{"formula": "La2Sn2O7", "sg": "Fd-3m", "case": "Rh substituting for Sn, 1 in 8", "xc": "DFT (r2SCAN)", "net μ_spin per cell [μ_B]": 1, "maximum local spin moment [μ_B]": 0.640}
{"formula": "SrAg(SeO3)2", "sg": "C2/c, No. 15", "case": "at a temperature of 600 K", "xc": "DFT (r2SCAN)", "κL along a [W m⁻¹ K⁻¹]": 0.84, "κL along b [W m⁻¹ K⁻¹]": 1.5, "phonon thermal conductivity parallel to c [W m⁻¹ K⁻¹]": 1.3}
{"formula": "Si (elemental silicon)", "case": "Sb-C pair (Sb_{Si}–C_{Si})", "xc": "DFT (r2SCAN)", "lowest total energy found for defects 3.85 Å apart minus that of the nearest pair in the +1 charge state [eV]": -0.17, "lowest total energy found for defects 4.52 Å apart minus that of the nearest pair in the +1 charge state [eV]": -0.09, "lowest total energy found for defects 5.45 Å apart minus that of the nearest pair in the +1 charge state [eV]": -0.12}
{"formula": "CsKUS3", "sg": "C2/c", "xc": "r2SCAN+rVV10", "electron density-of-states effective mass [m0]": 9.5, "effective density of states in the conduction band at 300 K [per cm³]": 7.4e+20, "energy distance to the next-lowest conduction band with the same spin orientation [eV]": 0.10, "spin splitting between the conduction band edges [eV]": 0.89, "hole effective mass mh* [m0]": 14, "hole DOS mass mdh [m0]": 7.3}
{"formula": "AgAuRu2Se5", "sg": "Pca2_1, No. 29", "xc": "r2SCAN+rVV10", "atomic volume [Å³ per atom]": 18.7}
{"formula": "Y3BiO7", "sg": "P-1, No. 2", "case": "at a temperature of 600 K", "xc": "DFT (r2SCAN)", "cubic force at classical thermal amplitudes (% of harmonic)": 21, "Γ_4ph as a percentage of Γ_total for heat-carrying phonons": 19, "percentage of κ_lat carried by phonon coherences": 37}
{"formula": "Pt2Si on AlP(110)", "xc": "DFT (r2SCAN)", "interfacial energy γ [J/m^2]": 0.50}
{"formula": "C11H8ClN3O", "sg": "P-1", "experimental value": "volume 10.67 Å³/atom (173 K, diffraction)", "xc": "r2SCAN+rVV10", "atomic volume [Å³ per atom]": 10.1}
{"formula": "Y2Zn2In", "sg": "Cmmm, No. 65", "xc": "DFT (r2SCAN)", "(ρλ)_max (worst transport axis) [×10⁻¹⁶ Ω m²]": 18.2}
{"formula": "CaGa2Ge2", "sg": "P-3m1, No. 164", "xc": "DFT (r2SCAN)", "unscreened Drude plasma energy [eV]": 2.72, "minimum principal-axis bare plasma energy ħω_p,min [eV]": 2.07, "lowest bulk plasmon energy [eV]": 14.37, "solar absorptance of an opaque sample [%]": 53, "light transmittance τv of a 10 nm layer [%]": 19, "width of the energy range where the principal components of Re ε differ in sign [eV]": 0.00}
{"formula": "(0001)-oriented Ba2NiSn6 surface", "sg": "P-3m1, No. 164", "case": "non-spin-polarized", "xc": "DFT (r2SCAN)", "surface energy σ [J/m^2]": 0.45}
{"formula": "Ba3ZnGa3", "sg": "C2/m, No. 12", "xc": "DFT (r2SCAN)", "N(EF) [per eV per atom]": 0.44}
{"formula": "Bi6TeO12", "sg": "R-3", "case": "(21-34) surface, ending in 2 O over 2 O and Bi6TeO4, from the bulk band edges", "xc": "DFT (r2SCAN)", "valence band maximum below the vacuum level [eV]": 6.00}
{"formula": "a-Zr0.6Ti0.4O1.22N0.52/GaN interface", "xc": "r2SCAN with hybrid band edges", "remark": "a learned potential made the glass", "valence band offset (semiconductor relative to the insulator) [eV]": 0.043}
{"formula": "Sr2Hf3S8", "sg": "C2/m, No. 12", "xc": "r2SCAN+rVV10", "one-dimensional r.m.s. amplitude of vibration of strontium atoms at 298 K [Å]": 0.108, "one-dimensional r.m.s. amplitude of vibration of hafnium atoms at 298 K [Å]": 0.097, "one-dimensional r.m.s. amplitude of vibration of sulfur atoms at 298 K [Å]": 0.105}
{"formula": "ilmenite-type lithium metaniobate", "sg": "R-3, No. 148", "case": "holes in the valence band", "xc": "r2SCAN+SOC", "S at carrier concentration 1e+18 cm⁻³ and T = 300 K [μV K⁻¹]": 753, "S at carrier concentration 1e+19 cm⁻³ and T = 300 K [μV K⁻¹]": 555, "S at carrier concentration 1e+20 cm⁻³ and T = 300 K [μV K⁻¹]": 358, "S at carrier concentration 1e+21 cm⁻³ and T = 300 K [μV K⁻¹]": 170}